Computed values

crystal	space group	system	experiment	theory	result
tetragonal Mg4Ba	I4/mmm	-	-	RPBE	lowest ω_opt(Γ) (< 0 if imaginary) 78.77 cm⁻¹
Ni-lizardite (nickel silicate hydroxide)	-	-	-	r2SCAN+U	mean atomic volume 9.8 Å³ per atom
senarmontite (diantimony trioxide)	-	-	-	r2SCAN	net magnetic moment μ 0.00 μB per atom
tungsten disulphide	-	nanosheet, under an in-plane biaxial strain of +0.5%	-	PBEsol	E_strained − E_unstrained 0.773 meV atom⁻¹; average in-plane stress (tensile positive) 0.890 N/m
wurtzite BP	P63mc	at 1.5 GPa	BP (F-43m): smallest direct gap 4.25 eV (film, photo- and electroreflectance)	WC	calculated min. direct gap 2.724 eV
orthorhombic GeSb2O5	Cmc21	-	-	r2SCAN	mean atomic volume 14.4 Å³ per atom
Ba in 10 nm of Ga23In13N36	-	-	-	VASP (PBE+U)	defect energy level relative to the valence band maximum 0.9486 eV; common logarithm of the Shockley–Read–Hall recombination lifetime -7.54 s; log10 of the IQE at an injection current density of 10 A/cm² 0.556 %
rhombohedral Zn3Mg2S4Se	R3m	uniaxially strained by +3% along [11-20]	-	PBE	calculated band-gap energy 1.64 eV
rock-salt lithium chloride	-	-	band gap 9.4 eV (NaCl structure)	HSE06@PBE	calculated band-gap energy 7.88 eV
wurtzite CdS	P63mc	-	C33 93.8 GPa (hexagonal, single crystal, constant electric field), C44 15.04 GPa (wurtzite), Poisson's ratio 0.38 (hexagonal, 293 K, polycrystal average from single-crystal data), longitudinal speed of sound 4.5 km/s (single crystal, 300 K, piezoelectrically active mode), transverse speed of sound 1.76 km/s, Debye temperature 210 K (300 K)	PBEsol	stiffness matrix element C33 94.94 GPa; stiffness matrix element C44 15.08 GPa; νH 0.371; isotropic aggregate VP 4.176 km s⁻¹; shear sound speed (polycrystalline) 1.890 km s⁻¹; θD^el 217.8 K
orthorhombic boron nitride	Fmm2	under biaxial strain of +3% in the (010) plane	unstrained BN (zinc blende, F-43m): bulk modulus 400 GPa (Brillouin scattering)	rev-vdW-DF2	bulk modulus B0 103 GPa
rhombohedral nickel monoaluminide	R-3m	-	-	LDA	D(E) averaged from about 0.2 eV below to about 0.2 eV above EF 0.665 states/eV per atom
cubic calcium chloride iodide	P213	-	-	DD-RSH-CAM with spin-orbit coupling	calculated smallest vertical gap relative to the band gap Eg, both from DD-RSH-CAM 0.00 eV
tetragonal FeLiF4	P-421m	-	-	r2SCAN+U	density 3.56 g/cm³; energy relative to the most stable decomposition products -4 meV atom⁻¹
cubic Pt3PdTi4Si4	P-43m	-	-	PBEsol	enthalpy of formation -0.90 eV per atom
tetragonal PdRb4S	I41/amd	-	-	r2SCAN+rVV10	density 3.32 g/cm³; energy relative to the most stable decomposition products 80 meV atom⁻¹; atomisation energy per atom 2.34 eV per atom